Simulation summary

Q: What does r²SCAN+rVV10 give for C24H24CuN6O14S2 (space group P-1)?
A: The volume is 9.9 Å³ per atom.

Task: estimate the r²SCAN+U+rVV10 result for KCoMn2Br8 (space group P2/m).
Answer: volume 27.8 Å³ per atom

Task: estimate the r²SCAN+U result for Tl2VF5 (space group C2/c).
Answer: volume 16.9 Å³ per atom

Q: What does r²SCAN+rVV10 give for Li2ZnSiTe4 (space group I-42m)?
A: The volume is 28.4 Å³ per atom.

Q: What does DFT-r2SCAN give for CuGa3O5 (space group P63mc)?
A: The volume is 10.8 Å³ per atom.

Q: What does r²SCAN+rVV10 give for Na2ScCl5 (space group Cmcm)?
A: The volume is 27.2 Å³ per atom.

Task: estimate the DFT-r2SCAN result for LiMgInF6 (space group P42nm).
Answer: volume 11.7 Å³ per atom

Task: estimate the DFT-PBEsol result for TiIn3 (space group I4/mmm).
Answer: volume 20.5 Å³ per atom

Q: What does r²SCAN+U give for LiPbNpCl6 (space group P-31c)?
A: The volume is 28.2 Å³ per atom.

Q: What does PET-OMAD-S (machine-learned potential) give for IrCu7 (space group P4/mmm)?
A: The volume is 11.7 Å³ per atom.

Q: What does HSEsol give for Ta2Ru7Co (space group P3m1) (remark: doubtful)?
A: The volume is 13.8 Å³ per atom.

Q: What does r²SCAN+U give for potassium iron(III) pyrophosphate (KFeP2O7) (space group P21/c)?
A: The volume is 13.3 Å³ per atom.
In the lab, it shows a volume of 13.10 Å³/atom (diffraction).

Q: What does DFT-r2SCAN give for Ga10Ge2O19 (space group P1)?
A: The volume is 12.6 Å³ per atom.

Task: estimate the r²SCAN+rVV10 result for HgInGaTe4 (space group I-4).
Answer: volume 33.2 Å³ per atom

Q: What does DFT-r2SCAN give for YMgHf2N4 (space group Imma)?
A: The volume is 12.1 Å³ per atom.

Q: What does r²SCAN+rVV10 give for Au2RuSe3 (space group P-1)?
A: The volume is 19.6 Å³ per atom.

Task: estimate the DFT-r2SCAN result for Bi2IrO6 (space group P42/mnm).
Answer: volume 14.1 Å³ per atom

Q: What does DFT-r2SCAN give for Li2Dy2HfS6 (space group C2/m)?
A: The volume is 21.6 Å³ per atom.

Q: What does rVV10 give for r-BN (space group R3m)?
A: The volume is 9.0 Å³ per atom.
Experimentally, BN (F-43m) has a volume of 5.91 Å³/atom (diffraction).

Q: What does r²SCAN+rVV10 give for Rb3Y2ScSe6 (space group C2/m)?
A: The volume is 29.2 Å³ per atom.

Task: estimate the PET-MAD-S 1.6 (machine-learned potential) result for Ca2MgSe3 (space group Immm).
Answer: volume 24.3 Å³ per atom

Q: What does DFT-r2SCAN give for lanthanum titanium oxynitride (LaTiO2N) (space group P21)?
A: The volume is 12.3 Å³ per atom.

Task: estimate the DFT-HSE06 result for chalcopyrite magnesium germanium arsenide.
Answer: volume 24.6 Å³ per atom

Q: What does DFT-r2SCAN give for La8Rh3Pt2 (space group C2/m)?
A: The volume is 31.9 Å³ per atom.